GeBi₂Sb₂Se₇ (P3m1, No. 156) by DFT-LDA => average volume per atom 25 Å³/atom
Cd₂PbZnSe₄ (I4̄2m, No. 121) by WC => max. Γ phonon freq. (computed cell) 207.2 1/cm
MgBe₂Se₃ (Cmc2₁, No. 36) by HSE06 hybrid DFT => computed minimum direct energy gap 4.43 eV, computed Eg (with SOC) 4.23 eV
La3TeS2 (P-3m1) by DFT (PBEsol) => lowest Γ-point phonon frequency excluding acoustic modes (imaginary reported as negative) 86.00 1/cm, 300 K lattice-scattering resistivity in the basal plane 29.07 μΩ·cm, phonon-limited electrical resistivity ρc at room temperature 30.81 μΩ·cm, λep 0.329, electronic MFP λe (T = 300 K) 6.765 nm
NH₄VO₂(SO₄)·3H₂O (P2₁, No. 4) by HSE06 hybrid DFT => computed minimum direct energy gap 4.70 eV, computed Eg (with SOC) 4.68 eV
Mn3Al2Si3O12 (Ia-3d) by optB86b-vdW => elastic stiffness c33 286 GPa, elastic stiffness c44 81.8 GPa, elastic stiffness c66 81.8 GPa [expt.: C44 95 GPa (295 K, Brillouin scattering)]
Zr₂CO (R3̄m, No. 166), at 6 GPa by r2SCAN+rVV10 => average volume per atom 12 Å³/atom
C₁₄H₁₂CdN₆O₂S₂ (P2₁/c, No. 14) by r2SCAN+rVV10 shifted to the HSE06 gap => refractive index n (λ → ∞) 1.83, high-frequency dielectric constant 3.36, n at 589 nm 1.89, birefringence Δn at long wavelengths 0.302, Δn at 589 nm 0.330, Abbe coefficient 21
MgZr₃Ir₂NiGa₂ (Amm2, No. 38) by HSE03+SOC => computed band-gap energy 0.0 eV
TlCoF₃ (Pm3̄m, No. 221), temp. 300 K by r2SCAN+U => median phonon MFP for thermal transport 3.3 nm, median speed of heat-carrying phonons 2.1 km/s, κ-weighted median phonon relaxation time 1.3 ps
Ta₈Ni₃C (P422, No. 89), fixed Ta₈Si₃C cell by r2SCAN meta-GGA => lowest Γ-point phonon frequency excluding acoustic modes (imaginary reported as negative) -225.2 1/cm
Hf2V3N5 (P-6m2) by SevenNet-l3i5 (machine-learned potential) (remark: without LO-TO splitting) => top zone-centre optical mode 805 1/cm